With r²SCAN, we obtain for La6Fe (Pnma) a distance to the convex hull of 102 meV per atom, a cohesive energy per atom of 3.93 eV/atom, a N(E_F) of 0.95 per eV per atom, a bare Sommerfeld coefficient of 15.61 mJ/(mol K²) and a mass per unit volume of 5.99 g/cm³.

With harmonic phonons in HSE06 (as a correction to r2SCAN's), we obtain for LiH (F-43m) an ω_upper/ω_lower of the lowest phonon gap (HSE06, 1 if none) of 1.85, a HSE06 zero-point energy of 118.0 meV per atom, a lattice vibrational entropy at 298 K from HSE06 harmonic phonons of 20.8 J/(mol K) and a HSE06 harmonic constant-volume heat capacity C_V at 298 K of 26.2 J/(mol K). Experimentally, LiH (Fm-3m) has a standard entropy of 20 J/(mol K) (298.15 K) and a heat capacity of 27.9 J/(mol K) (298.15 K).

Calculations on CeMnNi4 (F-43m) with r²SCAN yield a distance to the convex hull of 6 meV per atom, a cohesive energy per atom of 4.61 eV/atom, a N(E_F) of 0.45 per eV per atom, a bare Sommerfeld coefficient of 6.36 mJ/(mol K²) and a mass per unit volume of 8.64 g/cm³.

With r²SCAN, we obtain for MoFeRuZn (F-43m) a distance to the convex hull of 127 meV per atom, a cohesive energy per atom of 4.47 eV/atom, a N(E_F) of 0.72 per eV per atom, a bare Sommerfeld coefficient of 6.76 mJ/(mol K²) and a mass per unit volume of 9.69 g/cm³.

Calculations on Ti3CS3 (P21/m) with r²SCAN yield a distance to the convex hull of 50 meV per atom, a cohesive energy per atom of 5.80 eV/atom, a N(E_F) of 0.27 per eV per atom, a bare Sommerfeld coefficient of 4.48 mJ/(mol K²) and a mass per unit volume of 3.92 g/cm³.

Calculations on CaCuMg14O16 (Pmmm) with r²SCAN yield a C_v(50 K) of 22 J/(mol K), a C_v(100 K) of 157 J/(mol K), a C_v(200 K) of 451 J/(mol K), a C_v(298 K) of 602 J/(mol K), a C_v(600 K) of 739 J/(mol K) and a C_v(1000 K) of 778 J/(mol K).

Calculations on La4Au3In (Pmm2) with r²SCAN yield a distance to the convex hull of 49 meV per atom, a cohesive energy per atom of 4.34 eV/atom, a N(E_F) of 0.82 per eV per atom, a bare Sommerfeld coefficient of 15.52 mJ/(mol K²), a mass per unit volume of 9.05 g/cm³ and a ΔE_f with SOC of -0.813 eV/atom.

Calculations on NbOI2 (C2) with r2SCAN+rVV10 yield a C_v(50 K) of 33.6 J/(mol K), a C_v(100 K) of 62.0 J/(mol K), a C_v(200 K) of 82.8 J/(mol K), a C_v(298 K) of 90.0 J/(mol K), a C_v(600 K) of 96.8 J/(mol K) and a C_v(1000 K) of 98.8 J/(mol K). As measured, NbOI2 (C2) has a heat capacity of 97.92 J/(mol K) (293 K, differential scanning calorimetry).